1. RuP3 in P-1: r2SCAN+rVV10 ρ_calc 5.31 g/cm^3, ΔE vs. competing phases 91 meV atom⁻¹, crystal binding energy relative to isolated atoms 4.86 eV atom⁻¹
2. PdNaK2F6 in I4/mmm: DFT (r2SCAN) (remark: the magnetic order is undecided) maximum local moment m_max 0.60 μ_B, magnetization 0.00 T, energy gain of the FM state over the most stable alternative spin configuration -1 meV per magnetic atom
3. TlSbO3 in R-3: DFT-PBEsol arithmetic mean of the Voigt and Reuss shear moduli 19.85 GPa, Young's modulus E in the Hill approximation 49.50 GPa, C11 139.0 GPa, C12 62.38 GPa, C13 11.19 GPa
4. PdBa9 in Immm: DFT (r2SCAN) theoretical band-gap energy 0.00 eV
5. ordered Hf0.25Ti0.25Zr0.5O2 in I-42m, vanadium atom occupying a Hf lattice site, site fraction 1/5: DFT-PBEsol total magnetization of the cell 1 μ_B, maximum site-projected spin moment 0.863 μ_B
6. FeCs3O5 in I4/mcm: r2SCAN+U ρ_calc 4.46 g/cm^3, ΔE vs. competing phases 109 meV atom⁻¹
7. Si4P3H7 in R3: DFT (r2SCAN) ρ_calc 1.52 g/cm^3, crystal binding energy relative to isolated atoms 3.28 eV atom⁻¹
8. NiAs-type barium monoxide: DFT (r2SCAN) mean atomic volume 21.2 Å³ per atom
9. TiAl3-type Ga3Ta: DFT-PBEsol unit cell dimension a 3.776 Å, lattice constant c 8.634 Å, ρ_calc 10.52 g/cm^3, mean distance to the closest neighbouring atom 2.670 Å, shortest Ta–neighbor distance in the first coordination shell 2.670 Å, distance from tantalum to the furthest atom in its first coordination sphere 2.868 Å [measured: a = 3.79, c = 8.94 Å (diffraction)]
10. NaAgF3 in Pnma: DFT (r2SCAN) magnetic moment per atom 0.00 μ_B/atom
11. O3-ScNaO2: DFT (r2SCAN) ρ_calc 3.57 g/cm^3, ΔE vs. competing phases -195 meV atom⁻¹, crystal binding energy relative to isolated atoms 5.81 eV atom⁻¹
12. laurionite-type barium hydroxide chloride: hybrid DFT (HSE06) theoretical band-gap energy 6.65 eV
13. Al2NaSe3I in Cm: r2SCAN+rVV10 (remark: without LO-TO splitting) highest optical phonon frequency at Γ 411 cm^-1
14. Mg4Se3S in Pm-3m: DFT (r2SCAN) mean atomic volume 19.7 Å³ per atom
15. Na2Hf(OH)6 in R-3: r2SCAN+rVV10, at 0 K, by one route spontaneous polarization 0.0 μC cm⁻²
16. K2AgAs3Se6 in P21/c: r2SCAN+rVV10 mean atomic volume 27.8 Å³ per atom [measured: volume = 27.89 Å³/atom (diffraction)]
17. Hf2Hg in I4/mmm: DFT (r2SCAN) ρ_ph(300 K) along the best-conducting direction (r2SCAN) 44.31 μΩ cm, resistivity anisotropy ρ_max/ρ_min (r2SCAN) 1.69, phonon-limited resistivity at 77 K from the Ziman formula (r2SCAN) 11.11 μΩ cm, phonon-limited temperature coefficient of resistivity α (r2SCAN, 300 K) 0.342 % per K, Drude mean free time of electrons at 300 K from the r2SCAN functional 5.9 fs, r2SCAN plasma frequency 4.03 eV
18. GaAlN2 in R3m: DFT-PBEsol C13 85.62 GPa, C33 412.5 GPa, C44 95.03 GPa, ν_VRH 0.261, empirical-model Hv 16.79 GPa, polycrystalline longitudinal sound velocity 8.523 km/s
19. TaInF6 in Fm-3m: DFT (r2SCAN) ρ_calc 3.31 g/cm^3, crystal binding energy relative to isolated atoms 5.06 eV atom⁻¹
20. La2FeOsN5 in P4/mmm: DFT (r2SCAN) ρ_calc 8.59 g/cm^3, crystal binding energy relative to isolated atoms 5.66 eV atom⁻¹, total DOS at the Fermi energy 0.33 per eV per atom
21. B2 CoAl in Pm-3m, +2.25% uniaxial strain along [110]: DFT-PBEsol resistivity ρ at 300 K 4.1 μΩ cm [measured: unstrained CoAl (Pm-3m): resistivity = 14 μΩ cm (295 K)]
22. ordered Sc2I1.5Cl1.5 in Cm, gap: HSE06, wavelength: 589, thickness: 500: r2SCAN+rVV10 theoretical Kane energy at the minimum direct band gap 0.16 eV
23. Ag2CeBa2S5 in C2/m: hybrid DFT (HSE06) theoretical E_g^dir 1.68 eV
24. antifluorite lithium sulphide, 1.5 GPa: hybrid DFT (HSE06) theoretical band-gap energy 4.33 eV
25. NaCdO2H in Cmcm: r2SCAN+rVV10 mean atomic volume 11.2 Å³ per atom
26. WTaN2 in P-6m2: DFT-PBEsol mean atomic volume 10.3 Å³ per atom
27. Ni4SiP7 in P1: DFT (r2SCAN) mean atomic volume 14.8 Å³ per atom
28. YbBrF in P4/nmm: r2SCAN+rVV10 heat of formation -3.19 eV atom⁻¹
29. C15 ScAl2 in Fd-3m: DFT-PBEsol electron-phonon coupling constant λ 0.267, electronic mean free path ℓ at 300 K 8.181 nm
30. lithium zinc phosphide in F-43m, uniaxial [111] strain of -2.25%: HSE06@PBE theoretical band-gap energy 1.79 eV [measured: unstrained LiZnP (F-43m): band gap = 2.04 eV (direct)]
31. ordered HfSn0.5Ge0.5Te3 in Cm: r2SCAN+rVV10 mean atomic volume 31.4 Å³ per atom
32. CrCs2PS5 in P21: r2SCAN+rVV10 ρ_calc 3.14 g/cm^3, ΔE vs. competing phases 150 meV atom⁻¹, crystal binding energy relative to isolated atoms 3.63 eV atom⁻¹